Calculated properties

DFT (PBEsol) run on CdTiO3 (space group Pmc21) finished: mean atomic volume = 11.0 A^3/atom [experimental value: CdTiO3 (Pna21): volume = 11.03 Å³/atom (diffraction)]
r2SCAN shifted to the HSE06 gap run on CeAg2Sc2S6 (space group C2/m, monoclinic) finished: n∞ = 2.65, ε_inf = 7.05, real refractive index (589 nm) = 3.12, zero-frequency electronic birefringence Δn(0) = 0.141, Δn(589 nm) = 0.292, energy at which direct absorption first reaches 1 per micrometre = 2.07 eV
r2SCAN+rVV10 run on Pnma YScO3(001) on F-43m GaAs(110) finished: work of separation = 1.48 J m-2, shortest interfacial contact distance = 1.94 angstrom, interface dipole = -0.954 eV
PET-OMat-S (machine-learned potential) run on ordered Ge0.25Si0.75 (space group P2/m, monoclinic) finished: mean atomic volume = 21.1 A^3/atom
r2SCAN meta-GGA run on Co3Al (space group Fm-3m, cubic) finished: density ρ = 7.50 g/cm³, cohesive energy (E_coh) = 4.65 eV/atom, Fermi-level density of states = 0.71 per eV per atom
PET-OMat-S (machine-learned potential) run on Co2Ir2Ni (space group Cm, monoclinic) finished: transverse acoustic velocity vT in polycrystalline form = 2.852 km/s, Debye temperature from elastic constants = 407.9 K
r2SCAN meta-GGA run on IrCuZn2 (space group P4/mmm, tetragonal), (1 0 0) surface, outermost layer half a layer of CuZn, subsurface IrZn finished: mean tensile surface stress (τ11 + τ22)/2 = 1.9 N/m
r2SCAN+rVV10 run on lithium(111) (Im-3m) on HfIr3(111) (Pm-3m), lattice match 3 finished: work of separation = 2.60 J m-2, shortest interfacial contact distance = 2.53 angstrom, Φ(film) − Φ(substrate) = -2.03 eV
r2SCAN meta-GGA run on Zr3PdAu2Zn3 (space group P-62m, hexagonal) finished: DOS near EF (about ±0.4 eV) = 0.634 states/eV per atom
DFT (PBEsol) run on niobium monoselenide (NbSe) (space group P-6m2, hexagonal) finished: E_form = -0.67 eV/atom
r2SCAN meta-GGA run on LiInS2 (space group Pna21) finished: rate of change of band-gap energy with temperature at 300 K = -0.90 meV/K, band gap ZPR = -191 meV, band gap renormalization at 300 K = -373 meV, change in band gap from 0 to 300 K = -182 meV, directionally averaged high-frequency permittivity = 4.60
r2SCAN+rVV10 run on C2H6Zn (space group P21/c, monoclinic) (remark: doubtful) finished: mh* (harmonic average over directions) = 1.716 m_0